Q: What does GGA-PBEsol give for Zr$_3$Ge$_2$ in #127?
A: The elastic constant C33 is 203.3 GPa, the elastic constant C44 is 102.2 GPa and the Poisson's ratio (Hill average) is 0.231.

Task: estimate the r²SCAN result for Ru$_2$NiGeSi$_2$ in #123.
Answer: elastic constant C33 407.3 GPa, elastic constant C44 74.99 GPa, Poisson's ratio (Hill average) 0.343, longitudinal speed of sound in a polycrystal 6.318 km/s, transverse speed of sound in a polycrystal 3.087 km/s and elastic Debye temperature 446.7 K

Task: estimate the r²SCAN+D4 result for rock-salt PbSe in #225.
Answer: elastic constant C33 133 GPa, elastic constant C44 18.2 GPa and elastic constant C66 18.2 GPa
In the lab, it shows a C44 of 15.9 GPa (300 K).

Task: estimate the GGA-PBEsol result for Hf$_4$ZnC$_2$P in #187.
Answer: elastic constant C33 235.9 GPa, elastic constant C44 68.04 GPa, Poisson's ratio (Hill average) 0.272, longitudinal speed of sound in a polycrystal 4.788 km/s, transverse speed of sound in a polycrystal 2.680 km/s and elastic Debye temperature 357.0 K

Task: estimate the r²SCAN result for CoAl5 in P4/mmm (on the lattice of AgAl5).
Answer: elastic constant C33 113.4 GPa, elastic constant C44 13.58 GPa, Poisson's ratio (Hill average) 0.290, longitudinal speed of sound in a polycrystal 5.636 km/s, transverse speed of sound in a polycrystal 3.063 km/s and elastic Debye temperature 402.7 K

Q: What does HSE06 give for skutterudite CoSb$_3$?
A: The elastic constant C33 is 209 GPa, the elastic constant C44 is 60.3 GPa and the elastic constant C66 is 60.3 GPa.

Task: estimate the GGA-PBEsol result for Tl2ZnSnSe4 in I-42m.
Answer: elastic constant C33 79.22 GPa, elastic constant C44 13.93 GPa, Poisson's ratio (Hill average) 0.290, longitudinal speed of sound in a polycrystal 2.680 km/s, transverse speed of sound in a polycrystal 1.459 km/s and elastic Debye temperature 163.3 K

Q: What does optB88-vdW give for topaz-OH (Al$_2$SiO$_4$(OH)$_2$) in #62?
A: The elastic constant C33 is 269 GPa, the elastic constant C44 is 108 GPa and the elastic constant C66 is 95.9 GPa.

Q: What does BLYP give for benitoite (BaTiSi$_3$O$_9$)?
A: The elastic constant C33 is 199 GPa, the elastic constant C44 is 53.6 GPa and the elastic constant C66 is 57.1 GPa.

Task: estimate the rVV10 result for rock-salt EuO.
Answer: elastic constant C33 218 GPa, elastic constant C44 54.5 GPa and elastic constant C66 54.5 GPa
As measured, it has a C44 of 54 GPa (ultrasonic velocity).

Q: What does GGA-PBEsol give for Fr2NiH4 in I4/mmm (on the lattice of Fr2PtH4)?
A: The elastic constant C33 is 24.20 GPa, the elastic constant C44 is 4.21 GPa, the Poisson's ratio (Hill average) is 0.305, the longitudinal speed of sound in a polycrystal is 1.805 km/s, the transverse speed of sound in a polycrystal is 0.955 km/s and the elastic Debye temperature is 109.8 K.

Task: estimate the GGA-PBEsol result for Li$_2$AcBS$_4$ in #121.
Answer: elastic constant C33 95.01 GPa, elastic constant C44 33.19 GPa, Poisson's ratio (Hill average) 0.279, longitudinal speed of sound in a polycrystal 5.158 km/s, transverse speed of sound in a polycrystal 2.855 km/s and elastic Debye temperature 358.9 K